compound & space group & system & method & remark & cell volume per atom [Å³ per atom] & experiment \\
\hline
Mg$_3$CaTe$_4$ & P4/mmm, No. 123 & - & r2SCAN+rVV10 & - & 27.6 & - \\
Bi$_2$Ca$_2$Sr$_2$S & I4/mmm, No. 139 & - & PET-OMat-S (machine-learned potential) & - & 34.5 & - \\
MnCaO$_2$Cl & C2/m, No. 12 & - & r2SCAN+U & - & 16.2 & - \\
GaAgMn & P6$_3$/mmc, No. 194 & - & PET-OMat-S (machine-learned potential) & - & 16.0 & - \\
Cu$_3$K$_2$CsAs$_2$ & R-3m, No. 166 & under 8 GPa & GGA-PBEsol & - & 20.8 & - \\
ordered Li$_2$BiAlSe$_{1.5}$S$_{2.5}$ & P1, No. 1 & - & GGA-PBEsol & - & 23.3 & - \\
Ni2B & I4/mcm & -0.5% uniaxial strain along [001] & mBEEF & - & 8.4 & unstrained Ni2B (I4/mcm): volume = 8.82 Å³/atom (diffraction) \\
AlIn$_2$Pd$_4$Ca & R-3m, No. 166 & - & r²SCAN & - & 18.0 & - \\
kochkarite (Bi$_4$PbTe$_7$) & - & - & HSE06+D3 & - & 32.4 & - \\
Ru$_3$CoMo$_4$W$_2$ & Amm2, No. 38 & - & SevenNet-l3i5 (machine-learned potential) & - & 14.9 & - \\
CsCl-type InRh & Pm-3m, No. 221 & +1.5% (001) biaxial strain & r²SCAN & - & 16.7 & unstrained InRh (Pm-3m): volume = 16.32 Å³/atom (diffraction) \\
10H-SiC & P3m1, No. 156 & - & r²SCAN & - & 10.3 & volume = 10.34 Å³/atom (diffraction) \\
Mn3InO6 & Ia-3 & - & r²SCAN & - & 11.2 & - \\
ψ-In$_2$Au$_3$ & - & - & r²SCAN & - & 21.2 & - \\
La6AuTe2 & P-62m & - & r2SCAN+rVV10 & - & 31.5 & - \\
La3YS6 & R-3 & - & r2SCAN+rVV10 & - & 28.8 & - \\
Zn$_4$Pt$_6$MoNb & I4/mmm, No. 139 & - & HSE & - & 14.7 & - \\
La2CuAl7 & P-4m2 & - & r²SCAN & - & 20.5 & - \\
Hg$_6$Mg$_2$Sr & Immm, No. 71 & - & MACE-MPA-0 (machine-learned potential) & doubtful: it relaxed to a cell whose proportions differ from the given one's by over 8% & 25.5 & - \\
MgZn3Se2Te2 & P3m1 & -3.6% biaxial strain in the (0001) plane & DFT-LDA & - & 24.1 & - \\
Al$_2$Fe$_3$Mn & P-3m1, No. 164 & - & r²SCAN & - & 12.5 & - \\
Ti$_2$CoSi$_2$ & C2/m, No. 12 & - & PET-OMat-S (machine-learned potential) & - & 13.9 & - \\
MnH₂Cl₆ & C2/c & - & r2SCAN+U+rVV10 & - & 21.4 & - \\
Al$_4$RuY & Pmma, No. 51 & - & r²SCAN & - & 18.0 & - \\